DFT results

According to r2SCAN+rVV10, Ag2SiF7 in C2/c, No. 15 has a B0 of 57 GPa. At the DFT-r2SCAN level, Li4Ca3O5 (lithium calcium oxide) in R-3m, No. 166 shows a B0 of 103 GPa. At the DFT-r2SCAN level, CaZnO2 (calcium zinc oxide) in Pna2_1, No. 33 shows a B0 of 87 GPa. At the DFT-r2SCAN level, FeAs2O6 in P-31m, No. 162 shows a B0 of 167 GPa. At the PET-OMat-S (machine-learned potential) level, Ba2Al7Ge in P-4m2 shows a B0 of 51 GPa. According to r2SCAN+D3(BJ), thallium oxychloride (TlOCl) in Pmmn, No. 59 has a B0 of 31 GPa. According to PET-OMAD-S (machine-learned potential), rock-salt barium telluride in Fm-3m, No. 225 has a B0 of 30 GPa. In the lab, it shows a bulk modulus of 29.4 GPa. According to DFT-r2SCAN, Zr3BeB5 (zirconium beryllium boride) in P-62m, No. 189 has a B0 of 220 GPa. At the DFT-r2SCAN level, CaPt4In in F-43m shows a B0 of 158 GPa. At the DFT-r2SCAN level, Ti6PtSb2 (titanium platinum antimonide) in P-62m, No. 189 shows a B0 of 134 GPa. According to DFT-r2SCAN, Y5Si4 (yttrium silicide) in Pnma, No. 62 has a B0 of 78 GPa. At the DFT-r2SCAN level, NiInGa intermetallic in F-43m, No. 216 shows a B0 of 104 GPa. At the r2SCAN+rVV10 level, Cu2ScSb2O4Se2 in I4/mmm shows a B0 of 82 GPa. At the DFT-PBEsol level, skutterudite iridium triarsenide shows a B0 of 144 GPa. In the lab, it shows a bulk modulus of 150 GPa (skutterudite). At the DFT-r2SCAN level, SrFeN2 (strontium iron nitride) in P-1, No. 2 shows a B0 of 82 GPa. According to DFT-r2SCAN, Ba2SrMoO6 (barium strontium molybdenum oxide) in C2/m, No. 12 has a B0 of 112 GPa. According to r2SCAN+rVV10, Sc2VTe4 in Cm has a B0 of 50 GPa. According to DFT-PBEsol, Pd6Ge2Si in P-62m, No. 189 has a B0 of 188 GPa. At the DFT-r2SCAN level, NaNO2 in Imm2 shows a B0 of 30 GPa. In experiments on it, the bulk modulus is 21.9 GPa (single crystal, diamond-anvil single-crystal XRD). At the DFT-r2SCAN level, RhZn2In intermetallic in I-4m2, No. 119 shows a B0 of 134 GPa. According to r2SCAN+U, K2NaFeO3 (potassium sodium iron oxide) in Cmme, No. 67 has a B0 of 59 GPa. According to DFT-r2SCAN, Ca6Sn2ON in Fm-3m, No. 225 has a B0 of 59 GPa. According to PET-MAD-S 1.6 (machine-learned potential), ordered Sn0.1Si0.9 in R3m, No. 160 has a B0 of 80 GPa. At the DFT-r2SCAN level, Ti2Pd9Sn intermetallic in P4/mmm, No. 123 shows a B0 of 186 GPa.